[r²SCAN] Na2InGaTe4 in I-4: bulk modulus = 22 GPa
[r²SCAN] CaMn2P2 in P-3m1: hole mass in the heaviest direction = 1.42 mₑ, holes' distance to the next band at their edge = 0.00 eV, electrons' least distance to the next band, among the states near their edge = 0.96 eV, holes' least distance to the next band, among the states near their edge = 0.00 eV
[r²SCAN] Ca2BiH in R-3m: formation energy = -0.64 eV per atom
[r²SCAN+rVV10] ordered MgTe0.25S0.75 in P-6m2: density = 3.40 g/cm³, energy above competing phases = 112 meV/atom, cohesive energy = 3.79 eV/atom
[PBEsol] Mg3Sb2 in P-3m1, pressurized to 2 GPa: lowest optical phonon at the zone centre (negative if imaginary) = 79.76 cm⁻¹, mean lattice thermal conductivity at 300 K = 2.357 W/(m K), lattice thermal conductivity across the c axis at 300 K = 2.214 W/(m K), lattice thermal conductivity along the c axis at 300 K = 2.645 W/(m K), mean lattice thermal conductivity at 300 K with a single isotope of each element = 2.369 W/(m K) [observed: Mg3Sb2 (P-3m1): thermal conductivity = 1.4 W/(m K) (300 K, lattice part, p-type, approximate); Mg3Sb2 (P-3m1) at ambient pressure: thermal conductivity = 1.55 W/(m K) (single crystal, in the basal plane, steady state below 300 K), thermal conductivity = 1.4 W/(m K) (300 K)]
[r²SCAN] Y2Si in R-3m: density = 3.775 g/cm³, mean distance to the nearest neighbour = 2.844 Å, lattice constant a = 4.123 Å, lattice constant c = 18.46 Å, mean distance from the Si site to its 6 nearest neighbours = 2.844 Å
[PET-OMat-S+D3(BJ) (machine-learned potential)] ordered InSe0.5S0.5 in Cm, atomically thin sheet, 1L: cleavage energy = 0.30 J/m²
[PBE] TaZrN2 in P4/mmm (remark: doubtful: it includes the strain energy of another functional's geometry): formation energy = -1.28 eV per atom